Calculated properties

compound	space group	theory	result	experiment
Bi<sub>2</sub>Te<sub>2</sub>S	R-3m	HSE06+D3	theoretical minimum direct band gap 0.44 eV; volumetric mass density 7.94 g/cm3; energy above the lowest-energy combination of other phases -6 meV/atom	band gap = 0.22 eV (polycrystal, from the Seebeck coefficient against temperature), density = 7.4 g/cm³ (tetradymite, specific gravity of mineral)
CsKB8O12F2	P321	r²SCAN	theoretical minimum direct band gap 7.20 eV	-